Calculated properties

DFT-r2SCAN predicts that monoclinic ordered Ba₂SeBr₀.₅Cl₁.₅ (space group Cm) (remark: doubtful) has an electron band mass of 0.62 m₀.
DFT-r2SCAN gives trigonal Sc-Ru-Zn compound Sc₃RuZn₈ (space group P3m1) a resistivity–mean free path product along the worst axis of 31.8 ×10⁻¹⁶ Ω m².
r²SCAN+rVV10 shifted to the HSE06 gap gives In2Sn2Se5 (space group C2/m) a calculated energy difference ΔE (absorption onset minus band gap) of 0.12 eV, an absorption threshold for vertical transitions at α = 10 μm⁻¹ of 1.25 eV, a direct absorption coefficient at 589 nm of 32 per μm and an ideal solar cell efficiency for a 0.5 μm thick absorber with direct absorption only of 14.9 %.
DFT-r2SCAN predicts that monoclinic Cr-Rh-Ir compound CrRh₆Ir₂ (space group C2/m) has a DOS(EF) (with SOC) of 1.06 per eV per atom and a cohesive energy with SOC of 5.39 eV/atom.
HSE06, on the structure from r²SCAN+U, of the electrons alone, at long wavelengths gives Mn3(BO3)2 (space group Pnnm) a birefringence of 0.031 and a refractive index n of 1.816. In experiments on it, the refractive index is 1.821 (at 589 nm, greatest principal value).
r²SCAN+U predicts that trigonal cerium magnesium indium bromide (CeMgInBr₆) (space group P3̄1c) has a spontaneous magnetization of 0.036 T.
DFT-r2SCAN gives trigonal SrAl₂Si₂O₈ (space group P3̄c1) a largest ωLO among the polar modes of 1270 cm⁻¹.
SG4 gives tetragonal Mg-Hf-Zn-Cd compound MgHfZnCd (space group I4/mmm) a DOS within ~0.4 eV of EF of 0.398 states/eV per atom.
DFT-HSE06 gives tetragonal zirconium titanium silver nitride (ZrTi₂AgN) (space group P4/mmm) a bulk modulus of 174 GPa.
r²SCAN + spin-orbit coupling predicts that cubic ordered Mg₀.₂₅Hg₀.₇₅S (space group P4̄3m) (remark: The undoped crystal's own electrons and holes change the coefficient by 10 μV/K or more up to 10¹⁹ per cm³ at 900 K, and the second set's often at heavier doping and lower temperature too. Those values hang on the gap, and on giving electrons and holes the same relaxation time. r2SCAN usually makes a gap too narrow. HSE06 gives these bands a gap of 1.36 eV) has an intrinsic thermopower at 600 K with a scattering rate proportional to the density of states of -600 uV/K and an intrinsic thermopower at 900 K with a scattering rate proportional to the density of states of -382 uV/K.
DFT-r2SCAN gives monoclinic silver tantalum vanadium selenide (Ag₂TaV₂Se₆) (space group C2/m) an electric field gradient Vzz at Ag of -3.11 ×10²¹ V/m², an EFG asymmetry parameter η at the Ag site of 0.80, an electric field gradient Vzz at Ta of 9.83 ×10²¹ V/m², an EFG asymmetry parameter η at the Ta site of 0.57, a Ta NQCC (absolute value) of 754 MHz and a highest nuclear quadrupole resonance frequency of tantalum of 156 MHz.
r²SCAN+rVV10 gives rhombohedral calcium mercury bromide (Ca₃HgBr₈) (space group R3̄m) a ΔHf of -1.84 eV/atom.
r²SCAN+U gives rhombohedral CaSn(BO₃)₂ (space group R3̄) a D_calc of 4.17 g cm⁻³ and a decomposition energy ΔEd (compound minus competing phases) of -16 meV per atom. As measured, CaSn(BO3)2 (R-3) has a density of 4.22 g/cm³ (nordenskioldine, dolomite type, calculated from cell, X-ray).
DFT-r2SCAN gives α-ThSi2-type LaSi₂ a bare plasma frequency ωpl of 4.86 eV, a Fermi velocity vF (rms) of 6.68 ×10⁵ m/s, a ρ0λ product of 15.0 ×10⁻¹⁶ Ω m², an ωp,min of 4.56 eV, a Drude plasma energy (maximum over directions) of 5.01 eV and a resistivity–mean free path product along the best axis of 14.1 ×10⁻¹⁶ Ω m².
DFT-HSE06 gives orthorhombic Ba₃SiI₂ (space group Fddd) a calculated smallest direct gap of 0.58 eV, a calculated Eg^SOC of 0.57 eV and a calculated SOC-corrected minimum direct gap of 0.57 eV.
DFT-r2SCAN predicts that trigonal Sc-Zr-Al compound ScZr₃Al₈ (space group P3m1) has a real dielectric function ε1(633 nm) of 4.0 and an imaginary part of the dielectric constant at a wavelength of 633 nm of 26.
r²SCAN+rVV10 gives NbV2S6 (space group C2/m) a layer exfoliation energy of 21.2 meV/Å², an E_exf per atom of 67 meV per atom, an exfoliation energy for a more favorable stacking order of 23.5 meV/Å², a Fermi-level DOS of the isolated layer of 0.43 per eV per atom and a work function W of the 2D sheet of 5.72 eV.
DFT-r2SCAN gives orthorhombic Ba-Pd-Ag compound Ba₂Pd₂Ag (space group Immm) a bare plasma frequency ωpl of 3.19 eV, a Fermi velocity vF (rms) of 5.27 ×10⁵ m/s, a ρ0λ product of 27.3 ×10⁻¹⁶ Ω m², an ωp,min of 2.26 eV, a Drude plasma energy (maximum over directions) of 3.66 eV and a resistivity–mean free path product along the best axis of 22.3 ×10⁻¹⁶ Ω m².
DFT-r2SCAN predicts that tetragonal Ca-Ag-Al compound Ca₅AgAl₂ (space group I4/mcm) has an occupation n_4d per Ag atom of 9.9, a centroid of the occupied Ag 4d PDOS (EF = 0) of -4.74 eV, an occupation n_3p per Al atom of 3.3 and a centroid of the occupied Al 3p PDOS (EF = 0) of -1.30 eV.
DFT-r2SCAN predicts that rhombohedral Rb₂TiTeO₆ (space group R3) (600 K) has a median speed of heat-carrying phonons along the highest-κ direction of 2.1 km s⁻¹ and a median lifetime of the phonons responsible for heat conduction along the easiest heat-flow direction of 3.6 ps.
r²SCAN+rVV10 predicts that monoclinic GaSnBrCl₂ (space group P2₁/m) has a ΔHf of -0.87 eV/atom.
DFT-r2SCAN gives GdCu2ScO2Se2 (space group P4mm) a Cu NQCC (absolute value) of 7.49 MHz, a highest nuclear quadrupole resonance frequency of copper of 3.77 MHz, an electric field gradient Vzz at Sc of 5.94 ×10²¹ V/m², an EFG asymmetry parameter η at the Sc site of 0.00, a Sc NQCC (absolute value) of 31.6 MHz and a highest nuclear quadrupole resonance frequency of scandium of 6.77 MHz.
PET-MAD-S 1.6 (machine-learned potential) gives monoclinic Si₆GeCSn₄ (space group C2) (ε_biax = +1.2% in the (001) plane) a lowest zone-centre optic mode frequency (negative when imaginary) of 79.99 cm⁻¹.
DFT-r2SCAN predicts that rhombohedral cesium molybdenum sulfide (Cs₂Mo₁₅S₁₉) (space group R3̄c) has a mean Cs Bader volume of 34.6 Å^3, a mean Mo Bader volume of 13.5 Å^3 and a mean S Bader volume of 25.2 Å^3.